Compound; Symmetry; Case; Method; Remark; Result; experimental value
La12GaSi5; Immm, no. 71; -; r2SCAN; -; "energy above the hull (EAH) 38 meV atom⁻¹; E_coh per atom 4.62 eV/atom; N(EF) 0.79 per eV per atom; bare linear specific-heat coefficient γb 33.5 mJ/(mol K²); D_calc 5.75 g/cm³"; -
M-yttrium tantalate (YTaO4); -; -; r2SCAN; -; "mean coefficient of linear thermal expansion at room temperature 7.159 10⁻⁶/K; Gruneisen gamma at room temperature 1.360; constant-pressure heat capacity at room temperature 114.24 J/(mol K); entropy at 298.15 K 113.70 J/(mol K)"; "linear thermal expansion coefficient = 10 10⁻⁶/K (polycrystal, 298 to 1673 K, push-rod dilatometry); YTaO4 (M' monoclinic, P2/c): standard entropy = 115.6 J/(mol K) (powder, 298 K, cryogenic heat capacity measurements)"
Pt2Cu5Ni; I4/mmm, no. 139; -; PBEsol+DMFT; -; electronic specific heat coefficient 14.808 mJ/(mol K²); -
Y2NiRu; Fm-3m, no. 225; -; r2SCAN; -; "energy above the hull (EAH) 13 meV atom⁻¹; E_coh per atom 5.14 eV/atom; N(EF) 0.35 per eV per atom; bare linear specific-heat coefficient γb 3.32 mJ/(mol K²); D_calc 7.20 g/cm³"; -
amorphous B80N20 at 2.949 g/cm³; -; -; r²SCAN+rVV10; "a learned potential made the glass; the glass is under strong stress"; "lattice vibrational entropy at room temperature 0.700 k_B per atom; zero-point energy (ZPE) 137 meV atom⁻¹"; -
HfTaMn2; Fm-3m, no. 225; -; PBEsol+DMFT; -; electronic specific heat coefficient 11.516 mJ/(mol K²); -
NbCuGa; I4/mmm, no. 139; -; r2SCAN; -; "energy above the hull (EAH) 65 meV atom⁻¹; E_coh per atom 4.65 eV/atom; N(EF) 0.41 per eV per atom; bare linear specific-heat coefficient γb 2.88 mJ/(mol K²); D_calc 8.45 g/cm³"; -
barium trisulfide (BaS3); P-42_1m, no. 113; element: Ba; r²SCAN, harmonic; -; "first phonon band gap edge ratio from r2SCAN (upper/lower, 1 when there is no gap) 1.04; ZPVE (r²SCAN) 35.2 meV atom⁻¹; harmonic vibrational entropy at 298 K from r2SCAN 136.4 J/(mol K); average vibrational frequency of Ba (r2SCAN) 79 cm⁻¹; r²SCAN average force constant of barium 60 N/m; 1D u_rms(Ba) at 0 K (r2SCAN) 0.0423 angstrom"; -
Ba5Ti2N6; P-1, no. 2; -; r2SCAN; -; "lattice vibrational entropy at 50 K 51 J/(mol K); lattice vibrational entropy at 100 K 136 J/(mol K); lattice vibrational entropy at 200 K 274 J/(mol K); lattice vibrational entropy at 298 K 377 J/(mol K); lattice vibrational entropy at 600 K 581 J/(mol K); lattice vibrational entropy at 1000 K 742 J/(mol K)"; -
Mg2PtAl6; P-3m1, no. 164; -; r2SCAN; -; "energy above the hull (EAH) 99 meV atom⁻¹; E_coh per atom 3.67 eV/atom; N(EF) 0.32 per eV per atom; bare linear specific-heat coefficient γb 6.84 mJ/(mol K²); D_calc 4.22 g/cm³; formation enthalpy with spin-orbit coupling -0.259 eV/atom"; -
Ba4InIrO8; Cmmm, no. 65; -; r2SCAN; -; "heat capacity at 50 K and constant volume 80 J/(mol K); heat capacity at 100 K and constant volume 169 J/(mol K); heat capacity at 200 K and constant volume 259 J/(mol K); heat capacity at 298 K and constant volume 298 J/(mol K); heat capacity at 600 K and constant volume 335 J/(mol K); heat capacity at 1000 K and constant volume 343 J/(mol K)"; -
Ti2TaV3C4; P-3m1, no. 164; at a pressure of 12 GPa; PBEsol+DMFT; -; electronic specific heat coefficient 20.63 mJ/(mol K²); -